Simulation summary

AgC2N3 [No. 152]
functional: r²SCAN+rVV10
isochoric molar heat capacity at 50 K: 34.8 J/(mol K)
isochoric molar heat capacity at 100 K: 60.0 J/(mol K)
isochoric molar heat capacity at 200 K: 85.8 J/(mol K)
isochoric molar heat capacity at 298 K: 100.8 J/(mol K)
isochoric molar heat capacity at 600 K: 121.8 J/(mol K)
isochoric molar heat capacity at 1000 K: 134.4 J/(mol K)

VHfP [No. 62]
functional: r²SCAN
isochoric molar heat capacity at 50 K: 11.1 J/(mol K)
isochoric molar heat capacity at 100 K: 32.4 J/(mol K)
isochoric molar heat capacity at 200 K: 56.7 J/(mol K)
isochoric molar heat capacity at 298 K: 65.4 J/(mol K)
isochoric molar heat capacity at 600 K: 72.3 J/(mol K)
isochoric molar heat capacity at 1000 K: 73.8 J/(mol K)

Sr3BiN [Pm-3m]
functional: r²SCAN+rVV10
isochoric molar heat capacity at 50 K: 56.0 J/(mol K)
isochoric molar heat capacity at 100 K: 88.5 J/(mol K)
isochoric molar heat capacity at 200 K: 111.0 J/(mol K)
isochoric molar heat capacity at 298 K: 118.0 J/(mol K)
isochoric molar heat capacity at 600 K: 123.0 J/(mol K)
isochoric molar heat capacity at 1000 K: 124.0 J/(mol K)

PtFeSr2O6 [No. 14]
functional: r²SCAN+U
isochoric molar heat capacity at 50 K: 38 J/(mol K)
isochoric molar heat capacity at 100 K: 100 J/(mol K)
isochoric molar heat capacity at 200 K: 172 J/(mol K)
isochoric molar heat capacity at 298 K: 205 J/(mol K)
isochoric molar heat capacity at 600 K: 236 J/(mol K)
isochoric molar heat capacity at 1000 K: 244 J/(mol K)

ZnTe [P6422]
functional: r²SCAN+rVV10
isochoric molar heat capacity at 50 K: 22.6 J/(mol K)
isochoric molar heat capacity at 100 K: 38.4 J/(mol K)
isochoric molar heat capacity at 200 K: 46.4 J/(mol K)
isochoric molar heat capacity at 298 K: 48.2 J/(mol K)
isochoric molar heat capacity at 600 K: 49.4 J/(mol K)
isochoric molar heat capacity at 1000 K: 49.8 J/(mol K)
measured: ZnTe (F-43m): heat capacity 11.9 cal/(mol K)

Al2Ru [No. 139]
functional: r²SCAN
isochoric molar heat capacity at 50 K: 6.3 J/(mol K)
isochoric molar heat capacity at 100 K: 26.7 J/(mol K)
isochoric molar heat capacity at 200 K: 54.0 J/(mol K)
isochoric molar heat capacity at 298 K: 63.9 J/(mol K)
isochoric molar heat capacity at 600 K: 72.0 J/(mol K)
isochoric molar heat capacity at 1000 K: 73.8 J/(mol K)
measured: Al2Ru (orthorhombic TiSi2 type, Fddd): heat capacity 62.01 J/(mol K) (ceramic, 300 K, laser flash)

PbCuSO6H2 [No. 11]
functional: r²SCAN+rVV10
isochoric molar heat capacity at 50 K: 44 J/(mol K)
isochoric molar heat capacity at 100 K: 84 J/(mol K)
isochoric molar heat capacity at 200 K: 134 J/(mol K)
isochoric molar heat capacity at 298 K: 168 J/(mol K)
isochoric molar heat capacity at 600 K: 222 J/(mol K)
isochoric molar heat capacity at 1000 K: 246 J/(mol K)

Y2SrO4 [No. 227]
functional: r²SCAN
isochoric molar heat capacity at 50 K: 22.4 J/(mol K)
isochoric molar heat capacity at 100 K: 63.0 J/(mol K)
isochoric molar heat capacity at 200 K: 120.4 J/(mol K)
isochoric molar heat capacity at 298 K: 144.9 J/(mol K)
isochoric molar heat capacity at 600 K: 165.9 J/(mol K)
isochoric molar heat capacity at 1000 K: 171.5 J/(mol K)

ZnAlBS4 [I-4]
functional: r²SCAN
isochoric molar heat capacity at 50 K: 24.5 J/(mol K)
isochoric molar heat capacity at 100 K: 63.7 J/(mol K)
isochoric molar heat capacity at 200 K: 115.5 J/(mol K)
isochoric molar heat capacity at 298 K: 140.0 J/(mol K)
isochoric molar heat capacity at 600 K: 164.5 J/(mol K)
isochoric molar heat capacity at 1000 K: 170.8 J/(mol K)

orthorhombic TiGd2O5
functional: r²SCAN
isochoric molar heat capacity at 50 K: 29.6 J/(mol K)
isochoric molar heat capacity at 100 K: 68.8 J/(mol K)
isochoric molar heat capacity at 200 K: 128.8 J/(mol K)
isochoric molar heat capacity at 298 K: 158.4 J/(mol K)
isochoric molar heat capacity at 600 K: 187.2 J/(mol K)
isochoric molar heat capacity at 1000 K: 195.2 J/(mol K)

RbH2Cl3 [No. 15]
functional: r²SCAN
isochoric molar heat capacity at 50 K: 63.6 J/(mol K)
isochoric molar heat capacity at 100 K: 85.2 J/(mol K)
isochoric molar heat capacity at 200 K: 101.4 J/(mol K)
isochoric molar heat capacity at 298 K: 112.2 J/(mol K)
isochoric molar heat capacity at 600 K: 130.2 J/(mol K)
isochoric molar heat capacity at 1000 K: 139.8 J/(mol K)

TiAlO3 [No. 1]
functional: r²SCAN+U
isochoric molar heat capacity at 50 K: 3.5 J/(mol K)
isochoric molar heat capacity at 100 K: 21.0 J/(mol K)
isochoric molar heat capacity at 200 K: 62.0 J/(mol K)
isochoric molar heat capacity at 298 K: 87.0 J/(mol K)
isochoric molar heat capacity at 600 K: 113.0 J/(mol K)
isochoric molar heat capacity at 1000 K: 120.5 J/(mol K)

chalcopyrite MgSiAs2 [No. 122]
functional: r²SCAN
isochoric molar heat capacity at 50 K: 22.4 J/(mol K)
isochoric molar heat capacity at 100 K: 48.8 J/(mol K)
isochoric molar heat capacity at 200 K: 78.0 J/(mol K)
isochoric molar heat capacity at 298 K: 88.4 J/(mol K)
isochoric molar heat capacity at 600 K: 96.8 J/(mol K)
isochoric molar heat capacity at 1000 K: 98.8 J/(mol K)

NbGe2 [No. 181]
functional: r²SCAN
isochoric molar heat capacity at 50 K: 15.6 J/(mol K)
isochoric molar heat capacity at 100 K: 44.7 J/(mol K)
isochoric molar heat capacity at 200 K: 65.1 J/(mol K)
isochoric molar heat capacity at 298 K: 70.2 J/(mol K)
isochoric molar heat capacity at 600 K: 73.5 J/(mol K)
isochoric molar heat capacity at 1000 K: 74.4 J/(mol K)

LaAsO3 [No. 14]
functional: r²SCAN
isochoric molar heat capacity at 50 K: 21.0 J/(mol K)
isochoric molar heat capacity at 100 K: 50.5 J/(mol K)
isochoric molar heat capacity at 200 K: 83.5 J/(mol K)
isochoric molar heat capacity at 298 K: 100.0 J/(mol K)
isochoric molar heat capacity at 600 K: 117.0 J/(mol K)
isochoric molar heat capacity at 1000 K: 121.5 J/(mol K)

Ti4SiN3 [No. 194]
functional: r²SCAN
isochoric molar heat capacity at 50 K: 11.2 J/(mol K)
isochoric molar heat capacity at 100 K: 51.2 J/(mol K)
isochoric molar heat capacity at 200 K: 117.6 J/(mol K)
isochoric molar heat capacity at 298 K: 152.0 J/(mol K)
isochoric molar heat capacity at 600 K: 185.6 J/(mol K)
isochoric molar heat capacity at 1000 K: 194.4 J/(mol K)